| compound | symmetry | case | method | remark | result | expt. |
|---|---|---|---|---|---|---|
| TbTaO4 | C2/c, no. 15 | Co dopant on a Ta site | r2SCAN with HSE06 band edges | 4f levels left out | (-/2-) defect level above the top of the valence band 2.45 eV; (-/2-) defect level below the bottom of the conduction band 3.26 eV; (2-/3-) defect level above the top of the valence band 3.60 eV; (2-/3-) defect level below the bottom of the conduction band 2.11 eV | - |
| Rb2K2HgAs2 | R-3m, no. 166 | - | r2SCAN+rVV10 | - | mean atoms-in-molecules (AIM) basin volume for Rb 33.4 Å³; mean atoms-in-molecules (AIM) basin volume for K 26.5 Å³; mean atoms-in-molecules (AIM) basin volume for Hg 44.8 Å³; mean atoms-in-molecules (AIM) basin volume for As 51.9 Å³ | - |
| cubic RhSi(100) on hexagonal BaNiO3(11-20) | - | - | r2SCAN+rVV10 with HSE06 band edges | this method failed a lab check: a barrier's change between two metals on one substrate | Ec − EF at the interface 0.437 eV; EF − Ev at the interface 2.76 eV | - |
| Nb4CrRu3 | P4/mmm, no. 123 | - | r2SCAN meta-GGA | - | elastic stiffness constant C11 323 GPa; elastic stiffness constant C12 179 GPa; elastic stiffness constant C13 216 GPa; elastic stiffness constant C33 292 GPa; elastic stiffness constant C44 67.3 GPa; elastic stiffness constant C66 72.1 GPa | - |
| tetragonal NbP(001)/cubic TiN(100) junction | - | - | r2SCAN+rVV10 | - | smallest cross-interface atomic separation 2.35 Å | - |
| Y4Ni3Ir | Pmm2 | - | r2SCAN meta-GGA | - | density of states at the Fermi energy including spin-orbit interaction 0.71 per eV per atom; E_coh with spin-orbit coupling 5.05 eV atom⁻¹ | - |
| Zr2GeO6 | Pbcn, no. 60 | - | r2SCAN meta-GGA | - | magnetic moment 0.00 μ_B/atom | - |
| Al7BN8 | Cm, no. 8 | interstitial C | DD-RSH-CAM | - | (+/0) defect level above the top of the valence band 3.14 eV; (+/0) defect level below the bottom of the conduction band 2.82 eV; (0/-) defect level above the top of the valence band 4.15 eV; (0/-) defect level below the bottom of the conduction band 1.81 eV | - |
| In4GaP2Sb3 | R3m, no. 160 | -1% (0001) biaxial strain | DFT (PBEsol) | - | cell volume per atom 29.1 Å³ per atom | - |
| Mg4SeTe3 | I-42m | +1.6% biaxial strain in the (001) plane, other dimensions held | DFT (PBEsol) | - | softest optical mode frequency at q = 0 (negative if unstable) 59.20 1/cm; direction-averaged optical dielectric constant 5.439; polarization-averaged long-wavelength refractive index 2.332; birefringence (ne − no) 0.000 | - |
| Nb4AuC2O | P-6m2, no. 187 | - | r2SCAN meta-GGA | - | product of resistivity and electron mean free path along the least favourable axis 34.1 ×10⁻¹⁶ Ω m² | - |
| InGaZnO4 | R3m, no. 160 | uniaxial strain ε = -0.75% along [1-100] | DFT (PBEsol) | - | softest optical mode frequency at q = 0 (negative if unstable) 86.03 1/cm | - |
| B2AsBi | R3m, no. 160 | +2% strain along the [11-20] axis, no transverse cell relaxation | DFT (PBEsol) | - | total energy per atom referenced to zero strain 4.429 meV atom⁻¹; stress along the uniaxial loading direction (positive for tension) 4.066 GPa | - |
| SbPS4 | P-1, no. 2 | vacant S site, site multiplicity 2, Wyckoff letter i, coordinates 0.2, 0.87, 0.75 | r2SCAN+rVV10 with HSE06 band edges | further charges may be stable | FWHM at 300 K of the luminescence from electron capture by a centre of charge +2 0.51 eV | - |
| Cu3SbTe4 | Pmn21, no. 31 | Bi dopant on a Sb site, 1 in every 4 substituted | DFT (PBEsol) | - | electronic density of states near the Fermi level (within about 0.4 eV) 0.454 states/eV per atom | - |
| Li3Ni2PtO6 | C2/m | - | r2SCAN+U | - | DOS(EF) 0.48 per eV per atom | - |
| CO2 | P42/mnm, no. 136 | - | DFT-LDA | doubtful: it includes the strain energy of another functional's geometry | formation energy -1.41 eV atom⁻¹ | - |
| MgCu2Al | P63/mmc, no. 194 | - | r2SCAN meta-GGA | - | real part of the dielectric function at 633 nm -4.5; imaginary permittivity ε″ at 633 nm 30 | - |
| CaHf2TiN4 | Imma, no. 74 | - | r2SCAN meta-GGA | - | mean atoms-in-molecules (AIM) basin volume for Ca 10.2 Å³; mean atoms-in-molecules (AIM) basin volume for Hf 10.7 Å³; mean atoms-in-molecules (AIM) basin volume for Ti 9.3 Å³; mean atoms-in-molecules (AIM) basin volume for N 13.1 Å³ | - |
| MnZrF6 | R-3, no. 148 | - | PBEsol+U | - | magnetic moment 0.62 μ_B/atom | - |
| Ta3WCo2 | Fmm2, no. 42 | - | MACE-MPA-0 (machine-learned potential) | - | softest optical mode frequency at q = 0 (negative if unstable) 85.72 1/cm | - |
| Tl2Sb2O(PO4)2 | P21/c, no. 14 | - | r2SCAN meta-GGA | - | magnetic moment 0.00 μ_B/atom | - |
| CaO2 | C2/c, no. 15 | -3% (001) biaxial strain | HSE06 hybrid DFT | - | calculated bandgap energy 5.21 eV | - |
| Ca2PdH6 | I4/mmm, no. 139 | - | r2SCAN meta-GGA | - | free-carrier plasma frequency 4.55 eV; RMS Fermi velocity 10.9 ×10⁵ m/s; interconnect figure of merit ρλ 26.0 ×10⁻¹⁶ Ω m²; ωp,min 0.73 eV; maximum plasma frequency 5.55 eV; figure of merit ρλ along the optimal transport axis 17.5 ×10⁻¹⁶ Ω m² | - |
| InN | - | +0.75% (0001) biaxial strain | SCAN | - | cell volume per atom 15.7 Å³ per atom | unstrained InN (P63mc): volume = 15.39 Å³/atom (diffraction) |
| ZrNb2Ga4 | I4/mmm, no. 139 | - | r2SCAN meta-GGA | - | mean Bader effective charge QB of Zr 1.45 e; mean Bader effective charge QB of Nb 0.64 e; mean Bader effective charge QB of Ga -0.68 e | - |
| MgHg6Se5Te2 | R3m, no. 160 | - | PET-OMAD-S+D3(BJ) (machine-learned potential) | - | cell volume per atom 29.1 Å³ per atom | - |
| SrAu12Al6 | R-3m, no. 166 | - | r2SCAN meta-GGA | - | absorption cross section per unit volume of a small sphere in water from 400 to 700 nm 17 μm²/μm³; absorption cross section per unit volume of a small sphere in water from 700 to 1350 nm 2.2 μm²/μm³ | - |
| Ba2Ag5Au12 | R-3m | - | r2SCAN meta-GGA | - | average interband contribution to Im(ε) in the 800–2500 nm range 39 | - |
| BaTe2 | C2/c, no. 15 | - | r2SCAN+rVV10 | - | electric field gradient Vzz at Ba -2.13 ×10²¹ V/m²; Ba quadrupolar asymmetry parameter ηQ 0.09; absolute value of the nuclear quadrupole coupling constant of barium 12.1 MHz; highest-frequency Ba NQR line 6.07 MHz; electric field gradient Vzz at Te 77.2 ×10²¹ V/m²; Te quadrupolar asymmetry parameter ηQ 0.13 | - |
| Cs2AgYbCl6 | Fm-3m, no. 225 | - | HSE06 hybrid DFT | - | calculated bandgap energy 2.59 eV | - |
| La4CoSnBi | Cmcm | (010) surface, ending in La over La and SnBi | r2SCAN meta-GGA | - | vertical relaxation of surface lanthanum (negative towards the centre of the slab) -0.17 Å | - |